Task: estimate the r2SCAN+U and HSE06 result for Cr4CoNiS8 [F-43m].
Answer: low-frequency dielectric constant 10.7

Q: What does r2SCAN+rVV10 with HSE06 band edges give for a film of Cr2AlC(10-10) on AlSb(110) (remark: this method failed a lab check: a barrier's change between two metals on one substrate)?
A: The Schottky barrier height for electrons is 0.915 eV and the Schottky barrier height for holes is 0.639 eV.

Q: What does MEAM (force field) give for Ni2Pd [P-3m1] (+1.5% biaxial strain parallel to (0001), zero out-of-plane strain)?
A: The total energy per atom referenced to zero strain is 7.367 meV per atom and the average of the two in-plane principal stresses (tension taken as positive) is 6.016 GPa.

Q: What does r2SCAN+rVV10 shifted to the HSE06 gap give for PaRbAs2 [R-3m]?
A: The calculated absorption onset energy minus bandgap is 0.08 eV, the lowest photon energy with direct absorption coefficient α_dir ≥ 10 μm⁻¹ is 2.14 eV, the direct-transition absorption coefficient α(589 nm) is 3.3 per μm and the theoretical maximum power conversion efficiency of a 0.5 μm thick solar cell from direct absorption is 21.3 %.

Q: What does r2SCAN give for Sn8IrCa4 [Pmm2]?
A: The CIE 1976 lightness is 83, the CIELAB a* (+ red, − green) is 1, the CIELAB b* is 8 and the CIELAB chroma is 8.

Task: estimate the HSE06 result for Fe2Yb2LiN3 [C2/c].
Answer: calculated minimum direct band gap 0.81 eV

Q: What does PBEsol give for Zn substituting for Al in Sr3TaAl2O9 [P-3m1] (1 in 6)?
A: The N(E) within ~0.4 eV of EF is 0.466 states/eV per atom.

Q: What does PBEsol+DMFT give for FeZr2Hf4As2 [Amm2] (-3% uniaxial strain parallel to [010])?
A: The largest long-lived d-shell local moment in the paramagnetic state is 0.339 Bohr magnetons, the largest instantaneous d-shell moment m_inst is 1.779 Bohr magnetons and the QP mass enhancement is 1.100.

Task: estimate the r2SCAN result for Sr2Rb3SbO6 [C2/m].
Answer: 2p orbital population per O atom (occupied states) 5.3 and occupied O 2p band center relative to the valence band maximum -1.14 eV

Task: estimate the r2SCAN result for Ba8Pd2Pt [C2/m].
Answer: 44 component of the elastic stiffness tensor in Voigt notation 6.9 GPa, 55 component of the elastic stiffness tensor in Voigt notation 9.6 GPa, 66 component of the elastic stiffness tensor in Voigt notation 13.2 GPa, 15 component of the elastic stiffness tensor in Voigt notation -3.9 GPa and 35 component of the elastic stiffness tensor in Voigt notation 1.3 GPa

Q: What does r2SCAN give for zinc-blende CdTe ((110)-plane biaxial strain: +1%)?
A: The total energy per atom referenced to zero strain is 1.455 meV per atom and the average of the two in-plane principal stresses (tension taken as positive) is 0.657 GPa.

Q: What does r2SCAN+D3 give for Ti4BaO9 [Pmmn]?
A: The cell length a is 3.778 Å, the lattice constant b is 14.518 Å and the unit cell dimension c is 6.300 Å.
In experiments on Ti4BaO9 (Pmmn), a = 3.797, b = 14.532, c = 6.294 Å (X-ray powder diffraction, on the paper's own axes).

Task: estimate the r2SCAN result for the (112) surface plane of VScO4 [Cmcm] (top layer O, then O, O and VO).
Answer: surface relaxation Δz of the outer O atoms (relative to the slab center, outward positive) 0.53 Å

Q: What does rVV10 give for a neutral Zn(i) center in ZnSn3Cd2O6 [Cm] (calculated in a cell of 24 atoms)?
A: The calculated largest energy gap near the Fermi level is 0.389 eV and the calculated highest occupied to lowest unoccupied eigenvalue gap is 0.389 eV.

Q: What does HSE06 give for PdBi3O7 [C2221]?
A: The calculated band gap with SOC is 0.00 eV.

Q: What does r2SCAN give for GdSeO4F [Pnma]?
A: The convex hull distance ΔE_hull is 0.0 meV per atom, the cohesive energy per atom is 4.91 eV per atom and the crystallographic density Dx is 5.11 g/cm^3.

Q: What does HSE06+SOC give for CB electrons in TiSc2Ag2S6 [P-31m]?
A: The absolute Seebeck coefficient S(T = 300 K) at doping level N = 1e+18 cm⁻³ is -573 μV K⁻¹, the absolute Seebeck coefficient S(T = 300 K) at doping level N = 1e+19 cm⁻³ is -376 μV K⁻¹, the absolute Seebeck coefficient S(T = 300 K) at doping level N = 1e+20 cm⁻³ is -190 μV K⁻¹ and the absolute Seebeck coefficient S(T = 300 K) at doping level N = 1e+21 cm⁻³ is -59 μV K⁻¹.

Task: estimate the r2SCAN+rVV10 result for In(101) on top of LaMg(111), lattice match 3.
Answer: interface separation energy 1.91 J/m², minimum interfacial distance 3.02 Å and contact potential difference V_CPD 1.49 eV

Q: What does r2SCAN+U give for Ni3Zn2O8 [C2/m] (300 K)?
A: The third-order force as a percentage of the second-order force for classical thermal displacements is 13, the percentage contribution of four-phonon processes to the scattering of heat-carrying phonons is 6 and the percentage contribution of tunneling to thermal conductivity is 2.

Task: estimate the r2SCAN result for the (101) surface plane of NbHf4C4 [I4/m] (top layer Hf, then C, Hf and C).
Answer: E_vac − EF 3.00 eV

Q: What does r2SCAN+rVV10 give for LiEuGdSe3 [C2/m]?
A: The highest spin moment in any atom-centred sphere is 6.99 Bohr magnetons.

Q: What does BLYP give for ScF3 [Pm-3m]?
A: The low-frequency dielectric constant is 8.4.

Q: What does PBEsol give for SrMg3SiN4 [I41/a]?
A: The cell length a is 11.510 Å and the unit cell dimension c is 13.542 Å.
In experiments on it, a = 11.495, c = 13.512 Å (293 K, diffraction).

Q: What does r2SCAN give for GaGdO3 [Pnma]?
A: The thermal pressure coefficient along the a axis at 300 K is 4.0 MPa/K, the b-axis thermal pressure coefficient at 300 K is 5.0 MPa/K and the thermal pressure coefficient along the c axis at 300 K is 5.1 MPa/K.

Q: What does rSCAN give for SnPbSe3 [P4/mbm]?
A: The mean atomic volume is 27.6 Å3/atom.

Task: estimate the HSE06+SOC result for hole transport in CsAs4F13 [I-4] (remark: The holes are so heavy that they may hop rather than move in bands, which the calculation assumes).
Answer: absolute Seebeck coefficient S(T = 300 K) at doping level N = 1e+18 cm⁻³ 703 μV K⁻¹, absolute Seebeck coefficient S(T = 300 K) at doping level N = 1e+19 cm⁻³ 505 μV K⁻¹, absolute Seebeck coefficient S(T = 300 K) at doping level N = 1e+20 cm⁻³ 308 μV K⁻¹ and absolute Seebeck coefficient S(T = 300 K) at doping level N = 1e+21 cm⁻³ 123 μV K⁻¹

Q: What does r2SCAN give for LuBiV2O8 [I-4m2]?
A: The electron effective mass is 1.70 m_0.

Task: estimate the r2SCAN result for cubic MgO2.
Answer: band gap pressure coefficient 25.1 meV/GPa, calculated ∂Eg/∂(ln V) -3.58 eV, calculated direct-gap volume deformation potential aV -3.92 eV and bulk modulus B 143 GPa

Q: What does HSE06 give for a B(Si) center in SiP2O7 [P63/m]?
A: The (0/−1) defect level above the top of the valence band is 1.98 eV and the (0/−1) defect level below the bottom of the conduction band is 6.20 eV.

Q: What does r2SCAN give for Ir2CuAl8 [Immm]?
A: The interband contribution to ε2 at 0.5 eV is 62, the interband contribution to ε2 at 0.75 eV is 39, the interband contribution to ε2 at 1 eV is 36, the interband contribution to ε2 at 1.25 eV is 25, the interband contribution to ε2 at 1.5 eV is 22 and the interband contribution to ε2 at 2 eV is 27.

Task: estimate the r2SCAN result for Cr2LuKO8 [P-3m1].
Answer: mean atomic volume 17.0 Å3/atom

Task: estimate the r2SCAN+rVV10 result for Nb2Se [C2/m].
Answer: bulk modulus K 134 GPa